Calculated properties

DFT (r2SCAN) gives the Th-Be-Sn compound ThBeSn (P6₃/mmc, No. 194) a volume of 23 Å3/atom.

r2SCAN+D3(BJ) predicts that the yttrium indium selenide YInSe₃ (P3m1, No. 156) has a volume of 29 Å3/atom.

DFT (r2SCAN) predicts that tetragonal CaTiO₃ has a volume of 11 Å3/atom. When it is measured, the volume is 11.76 Å³/atom (298 K, diffraction).

hybrid DFT (HSE06) gives Cr3C (Pnma) a volume of 9 Å3/atom.

DFT-LDA gives the Ru-Rh-Ti compound RuRh₄Ti₅ (P4/mmm, No. 123) a volume of 14 Å3/atom.

rVV10 predicts that Zr₂PtS₄Se₂ (P3m1, No. 156) has a volume of 23 Å3/atom.

DFT (r2SCAN) predicts that Cs₃KSi₄As₄Te₄ (P-43m, No. 215) has a volume of 49 Å3/atom.

DFT (r2SCAN) predicts that KRbTiF4Cl2 (Cm) has a volume of 20 Å3/atom.

PET-MAD-S 1.6 (machine-learned potential) gives Ta3Sb (Pm-3n) a volume of 18 Å3/atom. Experimentally, Ta3Sb (Pm-3n) has a volume of 18.24 Å³/atom (diffraction).

M06-SX gives Heusler ZrPd₂In a volume of 18 Å3/atom.

r2SCAN+U gives K₂FeGeO₄ (I-4, No. 82) a volume of 15 Å3/atom.

PET-MAD-S 1.6 (machine-learned potential) gives Pb₃Ge₂Sn (I-4m2, No. 119) ((001) in-plane biaxial strain of -2.25%) a volume of 33 Å3/atom.

r2SCAN+U gives Ba2FeRhO6 (Fm-3m) a volume of 13 Å3/atom.

DFT (r2SCAN) gives the zinc indium nitride Zn₃In₂N₄ (R3m, No. 160) a volume of 14 Å3/atom.

DFT (PBEsol) gives Mn3FePd4 (P2/m) (+1% biaxial strain in the (001) plane) a volume of 14 Å3/atom.

PET-OMat-S+D3(BJ) (machine-learned potential) predicts that C14H12O8S4 (P-1) (+1.2% uniaxial strain along [100]) has a volume of 11 Å3/atom. Experiment gives unstrained C14H12O8S4 (P-1) a volume of 11.43 Å³/atom (100 K, diffraction).

r2SCAN+rVV10 predicts that SrCeAuTeSe₂ (C2/m, No. 12) has a volume of 29 Å3/atom.

DFT (r2SCAN) predicts that Ga₃In₃P₂Sb₄ (Cm, No. 8) ((001) in-plane biaxial strain of +3%) has a volume of 30 Å3/atom.

hybrid DFT (HSE06) predicts that Ag3VO4 (P21/m) has a volume of 16 Å3/atom. When Ag3VO4 (C2/c) is measured, the volume is 14.58 Å³/atom (100 K, diffraction).

OFR2 gives Li2Cu2SeTe (P-6m2) a volume of 18 Å3/atom.

DFT (PBEsol) gives the vanadium molybdenum boride VMoB (Cmcm, No. 63) a volume of 11 Å3/atom.

DFT (PBEsol) gives the Rh-Pd-Zn compound Rh₂PdZn₃ (P4/mmm, No. 123) ((100) in-plane biaxial strain of +1%) a volume of 13 Å3/atom.

DFT (r2SCAN) predicts that ordered CrAs₀.₅P₀.₅ (Pmmn, No. 59) has a volume of 16 Å3/atom.

revTPSS gives Ba2Al4Si3Sn (P-4m2) a volume of 23 Å3/atom.